At the r2SCAN level, SnGaCa2 (Amm2, No. 38) shows a volume of 28 Å³/atom.
According to vdW-DF-C09, GaInPAs (Pmm2, No. 25) (uniaxial strain ∥ [001]: -3.6%) has a volume of 24 Å³/atom.
According to PBEsol, TaRbSCl4 (C2, No. 5) (-1% isotropic strain within the (010) plane) has a volume of 27 Å³/atom.
At the r2SCAN level, MnHgCu2S4 (I-42m, No. 121) shows a volume of 20 Å³/atom.
According to r2SCAN, MnAcOTe2 (C2/m, No. 12) has a volume of 24 Å³/atom.
According to r2SCAN, InPd8Se2 (Cm, No. 8) has a volume of 16 Å³/atom.
According to r2SCAN, AlCo3Ti3 (Cmcm, No. 63) has a volume of 14 Å³/atom.
According to r2SCAN, calcium gallate (CaGa2O4) (Fd-3m, No. 227) has a volume of 12 Å³/atom. When CaGa2O4 (P21/c) is measured, the volume is 13.29 Å³/atom (diffraction).
According to r2SCAN, a configurationally random alloy of V1.25Fe3.75SiB2 (I4/mcm, No. 140) has a volume of 10 Å³/atom.
According to revPBE, TbScO3 (Pnma) has a volume of 13 Å³/atom. Experiment gives it a volume of 12.39 Å³/atom (diffraction).
At the SevenNet-l3i5 (machine-learned potential) level, SrPd2Al3 (P6/mmm) shows a volume of 19 Å³/atom.
According to r2SCAN, GaInSiF6 (P3m1, No. 156) has a volume of 15 Å³/atom.
According to BEEF-vdW, B2 ScIr (Pm-3m) has a volume of 17 Å³/atom. As measured, ScIr (Pm-3m) has a volume of 16.48 Å³/atom (diffraction).
At the r2SCAN level, EuGe2-type strontium digermanide shows a volume of 25 Å³/atom. Experimentally, SrGe2 (P-3m1) has a volume of 25.11 Å³/atom (diffraction).
According to r2SCAN, Ga4K2O7 (P-31m, No. 162) has a volume of 12 Å³/atom.
According to PET-MAD-S 1.6 (machine-learned potential), Rb2ZnF6 (Fm-3m) has a volume of 17 Å³/atom.